{"formula": "CuAsTe", "sg": "Pmn2_1", "xc": "r²SCAN+rVV10", "density of states within about 0.2 eV of the Fermi level [states/eV per atom]": 0.403}
{"formula": "La4MnOS6", "sg": "P63mc", "xc": "DFT-r2SCAN", "mean electron effective mass [electron masses]": 3.30}
{"formula": "W6Ni7", "sg": "R-3m", "xc": "EAM (force field)", "bulk modulus [GPa]": 212}
{"formula": "NiRu3As8", "sg": "P2/m", "case": "99Ru Mössbauer spectrum", "xc": "DFT-r2SCAN", "mean isomer shift against Ru metal [mm/s]": -0.42}
{"formula": "ZnMnCr4Te8", "sg": "F-43m", "xc": "r²SCAN+rVV10", "bulk over shear modulus": 2.29, "longitudinal sound speed [km/s]": 3.94, "transverse sound speed [km/s]": 2.07, "mean sound speed [km/s]": 2.31, "Debye temperature [K]": 231, "minimum lattice thermal conductivity [W/(m K)]": 0.51}
{"formula": "ScIn3S6", "sg": "R3", "xc": "DFT-HSE06", "calculated least direct gap [eV]": 2.49, "calculated band gap with spin-orbit coupling [eV]": 2.34, "density [g/cm³]": 4.41, "energy above competing phases [meV/atom]": 47}
{"formula": "CaCuZn2", "sg": "R3m", "xc": "DFT-r2SCAN", "plasma frequency [eV]": 6.54, "rms Fermi velocity [×10⁵ m/s]": 8.78, "resistivity times mean free path [×10⁻¹⁶ Ω m²]": 10.8, "lowest plasma frequency [eV]": 4.25, "highest plasma frequency [eV]": 7.42, "resistivity times mean free path along best axis [×10⁻¹⁶ Ω m²]": 8.79}
{"formula": "Lu2AlSi2", "sg": "Immm", "xc": "DFT-r2SCAN", "volume [Å³ per atom]": 19, "experiment": "volume 19.07 Å³/atom (diffraction)"}
{"formula": "Ba6Mg7", "sg": "R-3m", "case": "Pb atom occupying a Mg lattice site (3-fold site), 1 out of 14", "xc": "DFT (LDA)", "remark": "doubtful: it includes the strain energy of another functional's geometry", "substitution energy [eV]": -1.2}
{"formula": "Sn2B2O5", "sg": "P1", "xc": "DFT-r2SCAN", "remark": "signs depend on the cell's orientation", "Pockels coefficient (r22) [pm/V]": 0.17, "Pockels coefficient (r21) [pm/V]": -0.12, "Pockels coefficient (r53) [pm/V]": -0.11, "Pockels coefficient (r61) [pm/V]": -0.08, "Pockels coefficient (r52) [pm/V]": -0.05, "Pockels coefficient (r12) [pm/V]": -0.01}
{"formula": "Pt2TeSe3", "sg": "C2/m", "xc": "HSE06 + SOC", "undoped Seebeck coefficient (300 K) [μV/K]": -154, "undoped Seebeck coefficient (600 K) [μV/K]": -115, "undoped Seebeck coefficient (900 K) [μV/K]": -111}
{"formula": "AgAl4", "sg": "I4/m", "xc": "DFT-r2SCAN", "wavelength (dip in reflectance) [nm]": 600, "reflectance (dip in reflectance) [%]": 75}